{"compound": "La12Rh6Sn", "space_group": "Im-3", "method": "r2SCAN", "energy above the ground-state hull [meV/atom]": 23, "energy of cohesion [eV per atom]": 5.04, "DOS(EF) [per eV per atom]": 0.66, "bare Sommerfeld coefficient [mJ/(mol K²)]": 29.6, "density [g/cc]": 7.15, "E_form (SOC) [eV per atom]": -0.666}
{"compound": "Ca3YSe4", "space_group": "Cmmm", "method": "r2SCAN+rVV10", "energy above the ground-state hull [meV/atom]": 13, "energy of cohesion [eV per atom]": 4.97, "DOS(EF) [per eV per atom]": 0.24, "bare Sommerfeld coefficient [mJ/(mol K²)]": 4.56, "density [g/cc]": 4.36}
{"compound": "Co2Pt", "space_group": "I4/mmm", "method": "r2SCAN", "energy above the ground-state hull [meV/atom]": 69, "energy of cohesion [eV per atom]": 5.10, "DOS(EF) [per eV per atom]": 0.76, "bare Sommerfeld coefficient [mJ/(mol K²)]": 5.40, "density [g/cc]": 13.92, "E_form (SOC) [eV per atom]": -0.049}
{"compound": "Sc5Re2C7", "space_group": "Cmmm", "method": "r2SCAN", "energy above the ground-state hull [meV/atom]": 0.0, "energy of cohesion [eV per atom]": 6.93, "DOS(EF) [per eV per atom]": 0.18, "bare Sommerfeld coefficient [mJ/(mol K²)]": 5.9, "density [g/cc]": 6.63, "E_form (SOC) [eV per atom]": -0.603}
{"compound": "CoRhPt", "space_group": "C2/m", "method": "r2SCAN", "energy above the ground-state hull [meV/atom]": 24, "energy of cohesion [eV per atom]": 5.35, "DOS(EF) [per eV per atom]": 0.73, "bare Sommerfeld coefficient [mJ/(mol K²)]": 5.16, "density [g/cc]": 14.57, "E_form (SOC) [eV per atom]": -0.063}
{"compound": "Mn2FeGaN", "space_group": "C2/m", "method": "r2SCAN", "energy above the ground-state hull [meV/atom]": 52, "energy of cohesion [eV per atom]": 4.08, "DOS(EF) [per eV per atom]": 0.34, "bare Sommerfeld coefficient [mJ/(mol K²)]": 3.95, "density [g/cc]": 6.93}
{"compound": "Zn2Ge", "space_group": "Fm-3m", "method": "r2SCAN", "energy above the ground-state hull [meV/atom]": 77, "energy of cohesion [eV per atom]": 2.20, "DOS(EF) [per eV per atom]": 0.17, "bare Sommerfeld coefficient [mJ/(mol K²)]": 1.23, "density [g/cc]": 6.37}
{"compound": "FrMn2P6O18", "space_group": "C2/m", "method": "r2SCAN+U", "energy above the ground-state hull [meV/atom]": 2, "DOS(EF) [per eV per atom]": 0.10, "bare Sommerfeld coefficient [mJ/(mol K²)]": 6.2, "density [g/cc]": 3.36, "E_form (SOC) [eV per atom]": -2.411}
{"compound": "YNi", "space_group": "Cmcm", "method": "r2SCAN", "energy above the ground-state hull [meV/atom]": 0.0, "energy of cohesion [eV per atom]": 4.76, "DOS(EF) [per eV per atom]": 0.74, "bare Sommerfeld coefficient [mJ/(mol K²)]": 3.50, "density [g/cc]": 6.10}
{"compound": "ZrNbCu2Si4", "space_group": "P4mm", "method": "r2SCAN", "energy above the ground-state hull [meV/atom]": 19, "energy of cohesion [eV per atom]": 5.32, "DOS(EF) [per eV per atom]": 0.18, "bare Sommerfeld coefficient [mJ/(mol K²)]": 3.36, "density [g/cc]": 5.98}
{"compound": "Zr2Ti5Co2Zn", "space_group": "P4/mbm", "method": "r2SCAN", "energy above the ground-state hull [meV/atom]": 50, "energy of cohesion [eV per atom]": 4.75, "DOS(EF) [per eV per atom]": 1.06, "bare Sommerfeld coefficient [mJ/(mol K²)]": 25.0, "density [g/cc]": 6.03}
{"compound": "ScAu", "space_group": "Pnma", "method": "r2SCAN", "energy above the ground-state hull [meV/atom]": 8, "energy of cohesion [eV per atom]": 4.58, "DOS(EF) [per eV per atom]": 0.89, "bare Sommerfeld coefficient [mJ/(mol K²)]": 4.20, "density [g/cc]": 10.02, "E_form (SOC) [eV per atom]": -0.900, "experimental value": "ScAu (Pm-3m): formation enthalpy = -152 kJ/mol, or -0.789 eV/atom"}
{"compound": "Zr3Cu4Zn2", "space_group": "P-3m1", "method": "r2SCAN", "energy above the ground-state hull [meV/atom]": 84, "energy of cohesion [eV per atom]": 4.12, "DOS(EF) [per eV per atom]": 0.44, "bare Sommerfeld coefficient [mJ/(mol K²)]": 9.36, "density [g/cc]": 7.74}
{"compound": "FeCo3", "space_group": "P-1", "method": "r2SCAN", "energy above the ground-state hull [meV/atom]": 22, "energy of cohesion [eV per atom]": 4.80, "DOS(EF) [per eV per atom]": 0.75, "bare Sommerfeld coefficient [mJ/(mol K²)]": 7.04, "density [g/cc]": 8.64}
{"compound": "SrRh2Ga3", "space_group": "Cmcm", "method": "r2SCAN", "energy above the ground-state hull [meV/atom]": 0.0, "energy of cohesion [eV per atom]": 4.27, "DOS(EF) [per eV per atom]": 0.36, "bare Sommerfeld coefficient [mJ/(mol K²)]": 5.10, "density [g/cc]": 7.46}
{"compound": "Cs3Pu3SnS8", "space_group": "R-3m", "method": "r2SCAN+rVV10", "energy above the ground-state hull [meV/atom]": 46, "energy of cohesion [eV per atom]": 4.43, "DOS(EF) [per eV per atom]": 0.51, "bare Sommerfeld coefficient [mJ/(mol K²)]": 18.0, "density [g/cc]": 5.38, "E_form (SOC) [eV per atom]": -1.651}